First-principles data

Measurements on Ba2ZnV2O8 (P21/c) find a volume of 15.12 Å³/atom (diffraction). r²SCAN gives Ba2ZnV2O8 [P21/c] an atomic volume of 15.2 Å³ per atom. r²SCAN predicts that GeSi2N4 [Pm] has a net spin moment of 0.00 μ_B/atom. r2SCAN+U gives FeKB₄O₆F₃ [P2₁/c] an average K Bader charge of 0.92 e, an average Fe Bader charge of 1.55 e, an average B Bader charge of 2.45 e, an average O Bader charge of -1.61 e and an average F Bader charge of -0.87 e. HSE predicts that Ag₃Rh₃Mo₂ [Amm2] (remark: doubtful: it includes the strain energy of another functional's geometry) has a heat of formation of 0.35 eV atom⁻¹. r²SCAN gives Co₃Fe₁₃ [P4/mmm] a net spin moment of 2.48 μ_B/atom. GGA-PBEsol predicts that VWSi₂ [P4mm] has a bulk modulus of 224 GPa. r²SCAN gives Rh₅Gd [P6/mmm] a real dielectric function ε1(633 nm) of -13 and an imaginary part of the dielectric constant at a wavelength of 633 nm of 23. r²SCAN predicts that InCuY [P6̄2m] has an αV/3 at 100 K of 10.6 10⁻⁶/K, an αV/3 at 200 K of 13.3 10⁻⁶/K, an αV/3 at 400 K of 14.3 10⁻⁶/K and an αV/3 at 500 K of 14.5 10⁻⁶/K. PET-OMat-S+D3(BJ) (machine-learned potential) predicts that Ga₅In₃Se₅S₃ [P3m1] (biaxially strained by -0.75% in the (0001) plane) has an atomic volume of 24.8 Å³ per atom. r2SCAN+SOC predicts that KCuFeCl5 [C2/c] has a μ_orb of Cu (spins ∥ [0.22 0 1]) of 0.020 μB, a μ_orb of Fe (spins ∥ [0.22 0 1]) of 0.053 μB, a μ_orb of Cu (spins ∥ b) of 0.028 μB and a μ_orb of Fe (spins ∥ b) of 0.044 μB. r2SCAN+SOC predicts that conduction electrons in HgTe [P3₂21] (remark: The undoped crystal's own electrons and holes change the coefficient by 10 μV/K or more up to 10¹⁹ per cm³ at 900 K, and the second set's often at heavier doping and lower temperature too. Those values hang on the gap, and on giving electrons and holes the same relaxation time. r2SCAN usually makes a gap too narrow. HSE06 gives these bands a gap of 0.89 eV) has a maximum S²σ/τ at 300 K of 14 ×10¹⁰ W/(m K² s), a maximum S²σ/τ at 600 K of 39 ×10¹⁰ W/(m K² s) and a maximum S²σ/τ at 900 K of 69 ×10¹⁰ W/(m K² s). HSE predicts that MnTiSe₄ [P2/m] has a net spin moment of 0.51 μ_B/atom. r2SCAN+rVV10 predicts that Fr2GdAgCl6 [Fm-3m] has a Gd–Cl nearest-neighbor distance of 2.65 Å, an Ag–Cl nearest-neighbor distance of 2.71 Å and a Fr–Cl nearest-neighbor distance of 3.79 Å. DD-r2SCANH predicts that LiSi₃P₃ [Pmc2₁] has a difference between the lowest direct and fundamental band gaps (E_dir − Eg) in DD-r2SCANH of 0.02 eV. r²SCAN gives Al₄GaCu₃Sr₂ [P4̄m2] a number of electrons in occupied 3d states per Cu atom of 9.7, a Cu 3d-band center vs. EF (occupied states) of -3.29 eV, a number of electrons in occupied 4s states per Ga atom of 1.1, a Ga 4s-band center vs. EF (occupied states) of -6.77 eV, a number of electrons in occupied 4p states per Ga atom of 2.6 and a Ga 4p-band center vs. EF (occupied states) of -3.04 eV. PET-OMAD-S (machine-learned potential) predicts that Hf₄SiP [P4/mcc] has a bulk modulus of 130 GPa.